Computed values

Q: What does G0W0 with the Bethe-Salpeter equation (from r²SCAN) give for orthorhombic LaScO3 [Pnma]?
A: The calculated optical energy gap from BSE on top of G0W0 is 6.51 eV, the G0W0-BSE energy of the first direct exciton is 6.51 eV and the calculated electron–hole binding energy counted in the optical gap E_opt is 0.48 eV.
In experiments on it, the band gap is 6.0 eV (onset of optical conductivity).